r²SCAN+rVV10 predicts that C₁₀H₅F₃N₄S (space group P1̄, triclinic) has a bulk elastic modulus of 15 GPa. HSE06+SOC gives electrons in Ca₂Bi₂Se₅ (space group P3̄m1, trigonal) a Seebeck coefficient S at room temperature and doping concentration 1e+18 cm⁻³ of -333 μV/K, a Seebeck coefficient S at room temperature and doping concentration 1e+19 cm⁻³ of -156 μV/K and a Seebeck coefficient S at room temperature and doping concentration 1e+20 cm⁻³ of -56 μV/K. r²SCAN+rVV10 predicts that Y2Sc4Se9 (space group P-3c1) has a per-atom electron population of the occupied Y(4d) states of 1.7, a per-atom electron population of the occupied Sc(3d) states of 1.6, a per-atom electron population of the occupied Se(4p) states of 4.8 and an occupied Se 4p band center relative to the valence band maximum of -2.11 eV. r²SCAN+SOC gives ordered Hf₁.₅Zr₁.₅TaN (space group Fmmm, orthorhombic) a density of electronic states g(E) within roughly 0.2 eV on either side of the Fermi level of 0.565 states/eV per atom. r²SCAN gives La₂OSe₂ (space group Cmc2₁, orthorhombic) a formation enthalpy of -2.8 eV/atom. r²SCAN predicts that CoNiBeAl (space group F-43m) has a total magnetic moment per atom of 0.0 Bohr magnetons per atom. r²SCAN predicts that TaV2PtN (space group P4/mmm) has a bulk elastic modulus of 242 GPa. GGA-PBEsol predicts that Co₅Ni (space group P6̄2m, hexagonal) has an intrinsic resistivity at 300 K of 3 micro-ohm cm. r²SCAN predicts that ZnAl₄As₄Se (space group R3m, rhombohedral) has an electron effective mass m* of 0.37 m_0. r²SCAN predicts that a mercury-on-zinc substitution (HgZn) in ZnNiGaO₄ (space group Imma, orthorhombic) (1 out of 4) has a lattice parameter along the a axis of 5.913 Å, a lattice constant b of 5.885 Å, a c-axis lattice parameter of 8.367 Å, a mean dopant-site bond length (CN = 4) of 2.154 Å and a volume change per atom of 3.567 %. r²SCAN predicts that Li₂MnSiS₄ (space group I4̄, tetragonal) has a modulus of elasticity in shear of 19 GPa and a Young's modulus E of 50 GPa. GGA-PBEsol gives ordered Ti₂Mo₀.₅W₀.₅Cr₃ (space group I4/mmm, tetragonal) a formation enthalpy of 0.0 eV/atom. r²SCAN+D4 gives LaV2Al20 (space group Fd-3m) a lattice parameter along the a axis of 14.437 Å. As measured, it has a = 14.622 Å (CeCr2Al20-type cubic, powder, 300 K, X-ray diffraction). r²SCAN predicts that Cs₂NiBrCl₅ (space group I4mm, tetragonal) ((001) biaxial strain, ε = +1.2%) has a calculated direct band gap of 0.729 eV. AFQMC on cohesion (against r²SCAN) gives SrMg₃GeN₄ (space group Cm, monoclinic) an AFQMC correction to the cohesive energy of -0.01 eV/atom. r²SCAN gives Ca2Pd4GeAs3 (space group P-4m2) a bare plasma frequency ω_pl of 4.36 eV, a Fermi-surface rms average of v_F of 5.38 ×10⁵ m/s, an interconnect figure of merit ρλ of 14.8 ×10⁻¹⁶ Ω m², a minimum plasma frequency of 4.13 eV, an ω_p,max of 4.47 eV and a ρ × λ (best axis) of 13.7 ×10⁻¹⁶ Ω m². r²SCAN+rVV10 predicts that 2H-NbS₂ has an intensity reflection coefficient at 450 nm of 18 %, an intensity reflection coefficient at 550 nm of 29 %, an intensity reflection coefficient at 633 nm of 45 % and an intensity reflection coefficient at 650 nm of 46 %. r²SCAN gives AlBAs₂ (space group I4̄2d, tetragonal) a bulk elastic modulus of 101 GPa. r²SCAN predicts that Fe6Al2H (space group Fm-3m) has a modulus of elasticity in shear of 65 GPa and a Young's modulus E of 170 GPa. r²SCAN predicts that hexagonal YGaO₃ (space group P6₃cm, hexagonal) has a square root of the per-axis mean-square displacement (MSD) of Y at 0 K of 0.034 Å, a square root of the per-axis mean-square displacement (MSD) of Ga at 0 K of 0.036 Å and a square root of the per-axis mean-square displacement (MSD) of O at 0 K of 0.053 Å. GGA-PBEsol gives TaAgNiCu (space group I4̄m2, tetragonal) (using the TaRhNiCu cell parameters) a total magnetic moment per atom of 0.0 Bohr magnetons per atom. r²SCAN predicts that K2SbF5 (space group Cmcm) has a per-atom electron population of the occupied K(3p) states of 6.0, an occupied K 3p band center relative to the valence band maximum of -11.39 eV, a per-atom electron population of the occupied Sb(5s) states of 1.6, an occupied Sb 5s band center relative to the valence band maximum of -5.23 eV, a per-atom electron population of the occupied Sb(5p) states of 1.3 and an occupied Sb 5p band center relative to the valence band maximum of -3.74 eV. optB86b-vdW gives chalcopyrite AgAlTe₂ ((100) biaxial strain, ε = -3%) a calculated energy gap of 1.2 eV. Measurements on unstrained AgAlTe2 (chalcopyrite, I-42d) find a band gap of 2.27 eV (300 K). a dielectric-dependent hybrid+SOC predicts that the SrTiO₃–YScO₃ heterointerface grown on YScO₃(001) (remark: this method failed a lab check: barrier for electrons) has a conduction band offset E_c(YScO₃) − E_c(SrTiO₃) of 2.988 eV.